monoclinic LaAs2 (lanthanum diarsenide) (P2_1/c), T/K = 600 by r2SCAN+rVV10 → median free path of the heat carriers 18 nm, median speed of heat-carrying phonons 2.2 km s⁻¹, median τ of heat-carrying phonons 7.5 ps
triclinic AlGa2InO6 (P-1) by HSE06 → calculated bandgap 4.16 eV
CrVO4-type PVO4 (Cmcm), spins 90° spiral by HSE03 → highest spin magnetic moment among all atomic sites 1.875 μ_B; vs experiment: PVO4 (Cmcm): ordered moment = 0.8 μB (for V, at 2 K, by neutron diffraction, on a powder)
Y3CuSiSe7 (P63) by r2SCAN → frequency ω of the strongest infrared-active mode 176 1/cm, infrared intensity I_IR of the strongest IR-active phonon 1296 km/mol, infrared intensity sum 3685 km/mol, highest polar LO phonon frequency 450 1/cm
orthorhombic Ni3Sr2Ge5 (Ibam), (101) surface, spin-paired calculation by r2SCAN → surface energy γ 0.91 J/m²
rhombohedral Cs3B12H12Br (R-3m), n-type carriers by HSE06+SOC → thermopower S with 1e+18 carriers/cm³ at 600 K -470 μV/K, thermopower S with 1e+19 carriers/cm³ at 600 K -276 μV/K, thermopower S with 1e+20 carriers/cm³ at 600 K -112 μV/K
Zr9Al4O3 (P63/mmc) by r2SCAN → reflectivity at 450 nm 51 %, reflectivity at 550 nm 52 %, reflectivity at 633 nm 52 %, reflectivity at 650 nm 51 %
Ta8Nb2Au (C2/m) by r2SCAN → Drude plasma frequency 4.56 eV, r.m.s. Fermi speed 4.24 ×10⁵ m/s, interconnect figure of merit ρλ 10.7 ×10⁻¹⁶ Ω m², lowest plasma frequency ω_p 3.60 eV, ħω_p (max) 5.59 eV, ρλ along the most favorable axis 7.13 ×10⁻¹⁶ Ω m²
orthorhombic Cu2YLa (Amm2) by r2SCAN → real part of the dielectric function at 633 nm -7.7, dielectric loss factor ε″ at 633 nm wavelength 12
rhombohedral Sr2TlLiBr6 (R3) by r2SCAN+rVV10 → occupation n_6s per Tl atom 2.0, centroid of the occupied Tl 6s PDOS (E_VBM = 0) -3.28 eV, occupation n_6p per Tl atom 0.9, occupation n_4p per Br atom 5.7, centroid of the occupied Br 4p PDOS (E_VBM = 0) -1.60 eV
orthorhombic ZrMnCs2Se4 (Fddd) by r2SCAN+rVV10 → calculated E_g^dir 2.04 eV
orthorhombic Ag7Pd5Ba (Imm2) by r2SCAN → imaginary part of the interband dielectric function at 3 eV 9.2, imaginary part of the interband dielectric function at 5 eV 4.4
tetragonal Zn4Ni (I4/m) by r2SCAN (remark: metallic, and in good metals electrons carry most of the heat) → Pugh's ratio B/G 2.49, speed of sound (longitudinal) 4.80 km s⁻¹, v_t 2.46 km s⁻¹, average acoustic velocity 2.75 km s⁻¹, Debye temperature 350 K, minimal lattice thermal conductivity (k_min) 0.99 W m⁻¹ K⁻¹
amorphous Hf58Al30Zr12 oxide by r2SCAN+rVV10 (remark: a learned potential made the glass) → ρ 7.541 g cm⁻³, E-modulus 144.654 GPa, avg. CN of cations 5.928, mean bond length 2.045 Å, energy of formation from the elements -3.571 eV/atom
monoclinic YbHfP2O8 (C2/m) by r2SCAN → convex hull distance ΔE_hull 70 meV atom⁻¹, E_coh 6.17 eV/atom, mass density 5.73 g cm⁻³, formation energy E_f calculated with spin–orbit coupling (SOC) -3.003 eV/atom
monoclinic C8H3BrO4Zn (P2_1/c) by r2SCAN+rVV10 shifted to the HSE06 gap → n_∞ 1.83, clamped-ion dielectric permittivity ε(∞) 3.36, refractive index at 589 nm 1.89, birefringence in the long-wavelength limit 0.328, birefringence Δn at 589 nm 0.376, V-number 19